First-principles data

With r²SCAN+D3(BJ), we obtain for Al4Se3S (#8) (remark: doubtful) a mean electron effective mass of 0.47 m_e.

Calculations on C9H12BNO4 (#4) with r²SCAN+rVV10 yield a mean electron effective mass of 4.50 m_e.

Calculations on Na2SO4-II with r2SCAN yield a mean electron effective mass of 0.53 m_e.

With r2SCAN, we obtain for Ac2ZrN2S2 (#139) a mean electron effective mass of 0.34 m_e.

With HSEsol, we obtain for CsNa2Bi (#225) (on the lattice of CsNa2Sb) a mean electron effective mass of 0.07 m_e.

With r²SCAN+U, we obtain for Sr3Y2BiCu3FeO12 (#38) a mean electron effective mass of 1.10 m_e.

Calculations on CuCNS (P63mc) with r2SCAN yield a mean electron effective mass of 0.76 m_e.

With LDA, we obtain for Pb4STe3 (#2) (remark: doubtful) a mean electron effective mass of 0.11 m_e.

With mBJ, we obtain for CuAu-ordered InGaP2 (P-4m2) (+2.4% biaxial strain in the (001) plane, other dimensions held) a mean electron effective mass of 0.14 m_e. Measurements on InGaP2 (alloy, F-43m) find an electron mass of 0.092 m_e (film, optically detected cyclotron resonance).

Calculations on Er(SO4)(OH) (#14) with r2SCAN yield a mean electron effective mass of 1.20 m_e.

Calculations on KAlS2 (I-4m2) with PBEsol yield a mean electron effective mass of 0.41 m_e.

With HSE06, we obtain for CaTl2I4 (#12) a mean electron effective mass of 0.41 m_e.

With r²SCAN-L, we obtain for AlInSi2O7 (C2) a mean electron effective mass of 0.46 m_e.

With PBEsol, we obtain for Ca2HgO2I2 (#12) (on the lattice of Ca2HgO2Br2) a mean electron effective mass of 0.43 m_e.

With PBEsol, we obtain for C4H3RuO4P (#9) (remark: doubtful) a mean electron effective mass of 4.95 m_e.

With r²SCAN+rVV10, we obtain for Cs5NbS4F2 (Amm2) a mean electron effective mass of 3.40 m_e.

With r²SCAN+U, we obtain for TiV3O8 (#1) a mean electron effective mass of 4.30 m_e.

With r²SCAN+U, we obtain for NiAlCrO4 (P41) a mean electron effective mass of 10.00 m_e.

With r2SCAN, we obtain for Rb6Si2O7 (#14) a mean electron effective mass of 0.45 m_e.

Calculations on LiTlPb2Br6 (#146) with r²SCAN+rVV10 yield a mean electron effective mass of 1.10 m_e.

With r²SCAN+D3(BJ), we obtain for HfZrPdS6 (#1) (+2% biaxial strain in the (010) plane, other dimensions held) (remark: doubtful) a mean electron effective mass of 0.56 m_e.

With r²SCAN+rVV10, we obtain for Rb2YScSe4 (P2/m) a mean electron effective mass of 0.73 m_e.

Calculations on SrCaZnP2 (#36) with r2SCAN yield a mean electron effective mass of 0.34 m_e.

With r2SCAN, we obtain for PrBiCu2O2Se2 (P4mm) a mean electron effective mass of 0.21 m_e.

With r2SCAN, we obtain for Te2O5 (#4) a mean electron effective mass of 1.20 m_e.

Calculations on AgAlCr4Te8 (#216) with r²SCAN+rVV10 yield a mean electron effective mass of 0.19 m_e.

Calculations on SrPbO3 (#74) with BLYP yield a mean electron effective mass of 0.43 m_e.

Calculations on GeNb2O6 (#9) with r2SCAN yield a mean electron effective mass of 2.90 m_e.

With r²SCAN+rVV10, we obtain for Tl2NbO3F (I4mm) a mean electron effective mass of 0.49 m_e.

With PBEsol, we obtain for Ge2N2O (Cmc21) a mean electron effective mass of 0.32 m_e.

Calculations on ScYTa2O8 (#3) with r2SCAN (remark: doubtful: two programs disagree under PBEsol) yield a mean electron effective mass of 2.51 m_e.

With r2SCAN, we obtain for Ti3Pt3Ge2Pb (#119) (remark: doubtful) a mean electron effective mass of 2.91 m_e.